Computed values

AlGa3Se4Te2 (Cm)
functional: evGW@r2SCAN
computed band gap: 2.27 eV

tetragonal Na4UTe5 (I4/m, tetragonal)
functional: r2SCAN+rVV10
computed band gap: 0.00 eV

KNaNb2O4 (P-3m1)
functional: DFT-HSE06
computed band gap: 2.12 eV

Cd7ZnTe8 (P3m1)
functional: DD-RSH-CAM
computed band gap: 1.84 eV

Ca2Cu (Pnma)
functional: DFT-r2SCAN
computed band gap: 0.00 eV

monoclinic KBaTaS4 (P2_1/m, monoclinic)
functional: DFT-HSE06
computed band gap: 3.47 eV

monoclinic SiSSe (P2_1/c, monoclinic)
functional: rev-vdW-DF2
computed band gap: 2.52 eV

orthorhombic BaCu4As2 (Cmmm, orthorhombic)
functional: DFT-HSE06
computed band gap: 0.00 eV

monoclinic Sr2N2Cl (C2/c, monoclinic), -3% biaxial strain in the (001) plane, other dimensions held
functional: DFT-HSE06
computed band gap: 0.00 eV

tetragonal LaPd4Sb2 (P4_2/mnm, tetragonal)
functional: DFT-r2SCAN
computed band gap: 0.00 eV

orthorhombic ZnSiO3 (Ibam, orthorhombic), +2% uniaxial strain along [001]
functional: WC
computed band gap: 3.47 eV

aubertite (CuAl(SO4)2Cl·14H2O)
functional: DFT-HSE06
computed band gap: 4.90 eV

rhombohedral ordered K0.5Li0.5PbBr3 (R3, rhombohedral)
functional: r2SCAN+rVV10
computed band gap: 3.25 eV

HP-Bi2O3 (P31c)
functional: DFT-HSE06
computed band gap: 2.73 eV
experiment: Bi2O3 (phase not stated): band gap = 2.8 eV (n-type)

1T-SnSe2 (P-3m1)
functional: DFT (LDA)
remark: doubtful: it relaxed to a cell whose proportions differ from the given one's by over 8%
computed band gap: 0.00 eV
experiment: band gap = 1.21 eV (1T layered hexagonal (trigonal), 77.6 K, scanning tunneling spectroscopy)

BaMnSe2 (P21/c)
functional: DFT-HSE06
computed band gap: 2.85 eV